- lead(II) metavanadate (C222, No. 21): WC (remark: doubtful: it includes the strain energy of another functional's geometry) formation energy per atom -2.1 eV atom⁻¹ [observed: PbV2O6 (Pnma): formation enthalpy -1842 kJ/mol, or -2.121 eV/atom (room-temperature solution calorimetry)]
- Ag2HgGeS4 (I-42m), (101) surface, ending in half a plane of Hg over S: DFT (r2SCAN) mean surface excess energy per unit area 0.31 J/m2, mean surface stress (fxx + fyy)/2 (tension positive) -0.1 N/m
- La3ZnGaSe7 (P63), Zr on La's site: r2SCAN+rVV10 with HSE06 band edges (remark: further charges may be stable) free-to-bound emission linewidth at 300 K (hole capture in charge state 0) 0.28 eV
- La5Pt4Sc4 (I4/m, No. 87): DFT (r2SCAN) total spin moment M_spin with spin–orbit coupling (SOC) 0.03 μB per formula unit
- Mg14ZrSn (Amm2): DFT (r2SCAN) second-order elastic constant C44 16.3 GPa, second-order elastic constant C55 19.4 GPa, second-order elastic constant C66 14.5 GPa
- AlBa (R-3m, No. 166): r2SCAN+rVV10 ε2^inter(0.5 eV) 34, ε2^inter(0.75 eV) 23, ε2^inter(1 eV) 18, ε2^inter(1.25 eV) 20, ε2^inter(1.5 eV) 14, ε2^inter(2 eV) 13
- α-aluminum(III) oxide (R-3c, No. 167), N(O)–C(Al) pair: hybrid DFT (HSE06) (-2/0) transition level above the valence band 5.40 eV, (-2/0) transition level below the conduction band 2.70 eV, (-3/-2) triple acceptor level above the valence band 7.23 eV, (-3/-2) triple acceptor level below the conduction band 0.87 eV
- Al2IrRh (Fm-3m, No. 225): DFT (LDA) (remark: doubtful: it includes the strain energy of another functional's geometry) formation energy per atom -1.0 eV atom⁻¹
- α-sodium metathioantimonite, Sb(i): hybrid DFT (HSE06) (remark: further charges may be stable) (-1/0) acceptor level above the valence band 0.74 eV, (-1/0) acceptor level below the conduction band 0.84 eV
- Al2CaCu2 (P4/nmm, No. 129): DFT (r2SCAN) theoretical energy gap 0.0 eV
- AgAu5In2 (Pbam, No. 55): DFT (r2SCAN) total DOS at the Fermi energy calculated with SOC 0.30 per eV per atom
- AgZn/3C-SiC(100) metal-semiconductor junction: r2SCAN with HSE06 band edges (remark: this method failed its lab check) φBn 0.33 eV, φBp 1.89 eV